Ba1 Li2 S4 Sn1 (I-42m)
functional: r²SCAN, of the electrons alone, at long wavelengths
index of refraction: 2.138
birefringence: 0.005

Ga1 In2 Te4 (P3m1), nanosheet, 2 ML
functional: LDA
cleavage energy: 0.28 J/m2

fcc Ti, ε_biax = +0.8% in the (111) plane
functional: MEAM (force field)
volume: 17.8 Å³/atom
observed: unstrained Ti (P63/mmc): volume = 17.66 Å³/atom (diffraction)

Hg2AsI (R3m), (11-20) surface, 6.8 Å film
functional: PBEsol
surface electron affinity χ: 3.91 eV

Ge2 La2 Rh1 Ru1 (P-4m2)
functional: r2SCAN
total magnetic moment per atom: 0.00 μ_B/atom

Ba3H5Cl (R3m)
functional: HSE06
computed minimum direct energy gap: 3.13 eV

Ca2 Cu1 P3 Zn2 (P6_3/mmc)
functional: HSE06
computed minimum direct energy gap: 1.28 eV

Be1 Cd1 Se1 Te1 (Pmm2)
functional: PBEsol
G_VRH: 24.03 GPa
aggregate Young's modulus Y (VRH): 63.06 GPa
ν (Hill average): 0.312
longitudinal sound speed in the polycrystalline material: 4.003 km s⁻¹
transverse elastic wave velocity in the polycrystal: 2.093 km s⁻¹